First-principles data

r2SCAN+rVV10 with HSE06 band edges predicts that bromine on the oxygen site (BrO) in PrOBr (praseodymium oxybromide) (P4/nmm, #129) (remark: further charges may be stable) has a ZPL (h⁺ capture at q = 0) of 4.80 eV, a reorganization energy for hole capture by the q = 0 defect of 0.88 eV, an average phonon energy for hole capture in charge state 0 of 25 meV, a lower-bound Huang-Rhys factor for capture of a hole by the defect with charge 0 of 35.2, a classical activation barrier to radiationless hole capture at a centre of charge 0 of 4.34 eV and a PL peak position for radiative hole capture by the 0 charge state of 3.91 eV.
Experimentally, SrTiO3 (Pm-3m) has a formation enthalpy of -1671 kJ/mol, or -3.463 eV/atom (298 K, Kubaschewski's thermochemical tables). HSE06 predicts that tetragonal strontium titanium oxide (I4/mcm, #140) has an E_form of -3.27 eV atom⁻¹.
r2SCAN predicts that the (110) surface of La2BiTe (I41/amd) (9.2 Å film) has a work function of 3.06 eV.
r2SCAN gives LaCo2Ge2 (I4/mmm, #139) a maximum atomic magnetic moment μ_max of 1.15 μB, a magnetisation μ0M of 0.00 T, a magnitude of the spin polarization at the Fermi level of 0.00 % and an energetic preference for ferromagnetism over the lowest-lying alternative ordering of -25 meV per magnetic atom.
r2SCAN predicts that ZrIrGa (Pnma) has a L* of 76, a colour parameter a* of 1, a CIELAB b* of -2 and a C*ab of 2.
HSE06 predicts that Na3Zn2AuO6 (C2/m, #12) has a calculated Eg of 3.24 eV.
r2SCAN gives V2CrFe3Si2 (Pn-3m, #224) a net spin moment of 0.09 Bohr magnetons per atom.
r2SCAN gives LaY2Co6 (P6/mmm) (remark: metallic, and in good metals electrons carry most of the heat) a B/G of 2.23, a vl of 4.82 km s⁻¹, a transverse wave speed cT of 2.55 km s⁻¹, a Debye sound velocity vD of 2.85 km s⁻¹, a Debye temp. of 322 K and a theoretical minimum κL of 0.80 W/(m K).
r2SCAN+D3(BJ) predicts that Ge2S3Se (Pm, #6) has an E_form of -0.30 eV atom⁻¹.
r2SCAN gives Y3AgIn3Ge2 (P-62m, #189) an electron occupation of the 5p subshell per indium atom of 2.2, a centroid of the occupied In 5p PDOS (EF = 0) of -3.40 eV, an electron occupation of the 4s subshell per germanium atom of 1.3, a centroid of the occupied Ge 4s PDOS (EF = 0) of -8.91 eV, an electron occupation of the 4p subshell per germanium atom of 3.0 and a centroid of the occupied Ge 4p PDOS (EF = 0) of -2.97 eV.
HSE06 gives La2YScTe4 (P2/m, #10) a calculated Eg of 0.00 eV.
r2SCAN+rVV10 and r2SCAN predicts that Ag2ScGaSe4 (I-4, #82) has an elastic constant C11 of 65.8 GPa, an elastic constant C12 of 52.8 GPa, an elastic constant C13 of 53.5 GPa, an elastic constant C33 of 69.9 GPa, an elastic constant C44 of 12.2 GPa and an elastic constant C66 of 16.7 GPa.